Calculated properties

Compound & Symmetry & Case & Method & Remark & Result & expt. \\
\hline
Sr₂Rh₂P & C2/c & - & DFT-r2SCAN & - & energy above the convex hull 36 meV atom⁻¹; cohesive energy (E_coh) 4.32 eV atom⁻¹; DOS(EF) 0.10 per eV per atom; unenhanced Sommerfeld coefficient γ 1.20 mJ/(mol K²); D_calc 6.21 g/cm^3 & - \\
CaZr₂Pt₂ & I4/mmm & - & DFT-r2SCAN & - & energy above the convex hull 60 meV atom⁻¹; cohesive energy (E_coh) 5.89 eV atom⁻¹; DOS(EF) 0.45 per eV per atom; unenhanced Sommerfeld coefficient γ 5.30 mJ/(mol K²); D_calc 8.82 g/cm^3; heat of formation with spin-orbit effects included -0.922 eV atom⁻¹ & - \\
Ti₂Si & Pnma & - & DFT-r2SCAN & - & energy above the convex hull 74 meV atom⁻¹; cohesive energy (E_coh) 5.32 eV atom⁻¹; DOS(EF) 0.79 per eV per atom; unenhanced Sommerfeld coefficient γ 5.58 mJ/(mol K²); D_calc 4.50 g/cm^3 & - \\
gamma-magnesium orthogermanate (Mg2GeO4) & - & - & r2SCAN, quasi-harmonic to first order, at constant pressure, with the electrons' part, if any & - & CP (r²SCAN, T = 300 K) 124.6 J/(mol K) & - \\
Co₂₁Ga₂B₆ & Fm-3m & - & DFT-r2SCAN & - & heat capacity at constant volume (50 K) 102 J/(mol K); heat capacity at constant volume (100 K) 310 J/(mol K); heat capacity at constant volume (200 K) 531 J/(mol K); heat capacity at constant volume (298 K) 618 J/(mol K); heat capacity at constant volume (600 K) 693 J/(mol K); heat capacity at constant volume (1000 K) 713 J/(mol K) & - \\
V₃C₂N & Immm & +1.5% biaxial strain parallel to (001), zero out-of-plane strain & PBEsol+DMFT & - & electronic specific-heat coefficient γ 12.498 mJ/(mol K²) & - \\
rhombohedral BaTiO3 & R3m & at 4 GPa & DFT-PBEsol & - & frequency of the lowest Γ-point optical mode (negative values denote imaginary frequencies) 145.6 cm^-1; linear CTE α_avg (300 K) 4.460 ppm/K; α⊥c(300 K) 5.854 ppm/K; c-axis coefficient of thermal expansion (CTE) at 300 K 1.673 ppm/K; overall Grueneisen parameter (T = 300 K) 0.759; heat capacity Cp at 300 K 101.00 J/(mol K) & BaTiO3 (P4mm) at ambient pressure: linear thermal expansion coefficient 6.4 10⁻⁶/K (along c); BaTiO3 (perovskite, P4mm) at ambient pressure: linear thermal expansion coefficient 10 10⁻⁶/K (300 to 700 K); BaTiO3 (tetragonal perovskite, P4mm) at ambient pressure: Grüneisen parameter 1 (293 K), heat capacity 101 J/(mol K) (powder, 298 K, dynamic calorimetry); BaTiO3 (tetragonal, P4mm) at ambient pressure: linear thermal expansion coefficient 15.7 10⁻⁶/K (single crystal, in the basal plane, 293 K) \\
FeCo2PdN & P4/mmm & - & DFT-r2SCAN & - & energy above the convex hull 10 meV atom⁻¹; cohesive energy (E_coh) 4.70 eV atom⁻¹; DOS(EF) 0.56 per eV per atom; unenhanced Sommerfeld coefficient γ 6.65 mJ/(mol K²); D_calc 8.85 g/cm^3 & - \\
Pt₉In₂Ga & P4/mmm & - & DFT-r2SCAN & - & energy above the convex hull 10 meV atom⁻¹; cohesive energy (E_coh) 5.34 eV atom⁻¹; DOS(EF) 0.73 per eV per atom; unenhanced Sommerfeld coefficient γ 20.6 mJ/(mol K²); D_calc 18.04 g/cm^3; heat of formation with spin-orbit effects included -0.407 eV atom⁻¹ & - \\
YMg4Ru & Cmmm & - & DFT-r2SCAN & - & energy above the convex hull 20 meV atom⁻¹; cohesive energy (E_coh) 3.00 eV atom⁻¹; DOS(EF) 0.45 per eV per atom; unenhanced Sommerfeld coefficient γ 6.36 mJ/(mol K²); D_calc 3.69 g/cm^3 & - \\
LaCuOSe & P4/nmm & - & DFT-r2SCAN & - & lattice vibrational entropy at 50 K 20.0 J/(mol K); lattice vibrational entropy at 100 K 53.6 J/(mol K); lattice vibrational entropy at 200 K 104.8 J/(mol K); lattice vibrational entropy at 298 K 140.0 J/(mol K); lattice vibrational entropy at 600 K 206.4 J/(mol K); lattice vibrational entropy at 1000 K 256.8 J/(mol K) & - \\
YCoHfN₃ & Pnma & - & PET-OMat, harmonic, on a structure that the potential relaxed and DFT didn't & - & upper-to-lower edge frequency ratio of the lowest phonon band gap (machine-learning potential, 1 if no gap) 1.35; zero-point energy from a machine-learned potential 61.9 meV atom⁻¹; vibrational entropy at 298 K from a machine-learning potential 128.4 J/(mol K) & - \\
GaAlO₃ & R-3 & - & DFT-PBEsol & - & 298.15 K entropy 67.95 J/(mol K) & - \\
SmCoSb₂ & P4/nmm & (1 0 0) slab, 8.6 Å thick & PBEsol+DMFT & - & electronic specific-heat coefficient γ 16.576 mJ/(mol K²) & - \\
antiperovskite La₃InO & Pm-3m & - & DFT-r2SCAN & - & frequency of the lowest Γ-point optical mode (negative values denote imaginary frequencies) 87.10 cm^-1; linear CTE α_avg (300 K) 10.22 ppm/K; overall Grueneisen parameter (T = 300 K) 1.412; heat capacity Cp at 300 K 122.30 J/(mol K); 298.15 K entropy 204.60 J/(mol K) & - \\
BaAuAs & P6₃/mmc & - & r2SCAN+rVV10 & - & energy above the convex hull 0.0 meV atom⁻¹; cohesive energy (E_coh) 4.11 eV atom⁻¹; DOS(EF) 0.03 per eV per atom; unenhanced Sommerfeld coefficient γ 0.24 mJ/(mol K²); D_calc 8.38 g/cm^3; heat of formation with spin-orbit effects included -1.082 eV atom⁻¹ & - \\
Ba2PtGe & R3m & - & r2SCAN+rVV10 & - & energy above the convex hull 87 meV atom⁻¹; cohesive energy (E_coh) 4.41 eV atom⁻¹; DOS(EF) 0.59 per eV per atom; unenhanced Sommerfeld coefficient γ 5.56 mJ/(mol K²); D_calc 5.90 g/cm^3; heat of formation with spin-orbit effects included -0.736 eV atom⁻¹ & - \\
KAg₃VTe₄ & R3m & - & r2SCAN+rVV10 & - & energy above the convex hull 117 meV atom⁻¹; cohesive energy (E_coh) 3.18 eV atom⁻¹; DOS(EF) 0.34 per eV per atom; unenhanced Sommerfeld coefficient γ 7.11 mJ/(mol K²); D_calc 5.48 g/cm^3; heat of formation with spin-orbit effects included -0.350 eV atom⁻¹ & - \\
CrB-type niobium monoboride (NbB) & Cmcm & - & DFT-r2SCAN & - & equilibrium volume at 300 K 11.51 A^3/atom; density at 300 K 7.48 g/cm^3; bulk modulus K0 in the static approximation 271 GPa; bulk modulus of elasticity at 0 K 266 GPa; bulk modulus of elasticity at 300 K 264 GPa; Cp(300 K) 37.2 J/(mol K) & volume 11.39 Å³/atom (diffraction), density 7.5 g/cm³ \\
YTi₂Al₄ & I4/mmm & - & PBEsol+DMFT & - & electronic specific-heat coefficient γ 20.489 mJ/(mol K²) & - \\
VNiPt₂ & P4/mmm & - & PBEsol+DMFT & - & electronic specific-heat coefficient γ 33.944 mJ/(mol K²) & - \\
BaIr2Ga2B & P4/mmm & - & DFT-r2SCAN & - & energy above the convex hull 82 meV atom⁻¹; cohesive energy (E_coh) 5.22 eV atom⁻¹; DOS(EF) 0.41 per eV per atom; unenhanced Sommerfeld coefficient γ 5.82 mJ/(mol K²); D_calc 10.16 g/cm^3; heat of formation with spin-orbit effects included -0.513 eV atom⁻¹ & - \\
A15 niobium-tin (Nb3Sn) & Pm-3n & - & PBEsol+DMFT & - & electronic specific-heat coefficient γ 22.672 mJ/(mol K²) & Sommerfeld coefficient 54 mJ/(mol K²) (sintered powder, in 52 kG field, extrapolated to 0 K) \\
CaFe2O4-type magnesium aluminate (MgAl2O4) & - & - & first-order quasi-harmonic phonons in HSE06 (with r2SCAN's k-mesh correction) & - & Reuss bound on the bulk modulus at 300 K calculated with the HSE06 hybrid functional 205.2 GPa; average linear CTE (300–1000 K, HSE06) 10.93 ppm/K; average linear thermal expansion coefficient at 300 K (HSE06) 8.8 ppm/K; HSE06 Grüneisen parameter γ at 300 K 1.69; Cp(300 K) from HSE06 120.4 J/(mol K); HSE06 thermal pressure coefficient at 300 K 5.53 MPa/K & bulk modulus 213 GPa (calcium ferrite type, pressure derivative fixed to 4); MgAl2O4 (Fd-3m): Grüneisen parameter 1.4 (thermodynamic gamma); MgAl2O4 (spinel, Fd-3m): linear thermal expansion coefficient 7.6 10⁻⁶/K, heat capacity 113 J/(mol K) \\
BaIrAl₆ & P4/mmm & - & DFT-r2SCAN & - & energy above the convex hull 78 meV atom⁻¹; cohesive energy (E_coh) 4.30 eV atom⁻¹; DOS(EF) 0.36 per eV per atom; unenhanced Sommerfeld coefficient γ 6.80 mJ/(mol K²); D_calc 4.97 g/cm^3; heat of formation with spin-orbit effects included -0.457 eV atom⁻¹ & - \\
non-crystalline zirconium strontium oxynitride (Zr₀.₅₃Sr₀.₄₇O₁.₁₇N₀.₂₄) & - & - & r2SCAN+rVV10 & a learned potential made the glass & S_vib(300 K) 2.77 k_B per atom; E_ZPE 58.7 meV atom⁻¹ & - \\
TaNbRhAu & P4mm & - & DFT-r2SCAN & - & energy above the convex hull 51 meV atom⁻¹; cohesive energy (E_coh) 6.12 eV atom⁻¹; DOS(EF) 0.70 per eV per atom; unenhanced Sommerfeld coefficient γ 6.56 mJ/(mol K²); D_calc 14.14 g/cm^3; heat of formation with spin-orbit effects included -0.325 eV atom⁻¹ & - \\
MgTaRuIr & F-43m & - & PBEsol+DMFT & - & electronic specific-heat coefficient γ 0.252 mJ/(mol K²) & - \\
RhNi & P4/mmm & - & DFT-PBEsol & - & frequency of the lowest Γ-point optical mode (negative values denote imaginary frequencies) 211.4 cm^-1; linear CTE α_avg (300 K) 9.219 ppm/K; α⊥c(300 K) 8.977 ppm/K; c-axis coefficient of thermal expansion (CTE) at 300 K 9.702 ppm/K; overall Grueneisen parameter (T = 300 K) 2.151; heat capacity Cp at 300 K 49.60 J/(mol K) & - \\
Y₂NiPd₃Al₄ & P-4m2 & - & DFT-r2SCAN & - & energy above the convex hull 69 meV atom⁻¹; cohesive energy (E_coh) 4.76 eV atom⁻¹; DOS(EF) 0.67 per eV per atom; unenhanced Sommerfeld coefficient γ 15.7 mJ/(mol K²); D_calc 6.14 g/cm^3 & - \\
CuNiTe & F-43m & - & DFT-r2SCAN & - & energy above the convex hull 63 meV atom⁻¹; cohesive energy (E_coh) 3.67 eV atom⁻¹; DOS(EF) 0.51 per eV per atom; unenhanced Sommerfeld coefficient γ 3.57 mJ/(mol K²); D_calc 8.39 g/cm^3; heat of formation with spin-orbit effects included -0.059 eV atom⁻¹ & - \\
As₄Te₃ & R-3m & - & r2SCAN+rVV10 & - & energy above the convex hull 51 meV atom⁻¹; cohesive energy (E_coh) 2.78 eV atom⁻¹; DOS(EF) 0.05 per eV per atom; unenhanced Sommerfeld coefficient γ 0.84 mJ/(mol K²); D_calc 6.30 g/cm^3; heat of formation with spin-orbit effects included 0.048 eV atom⁻¹ & - \\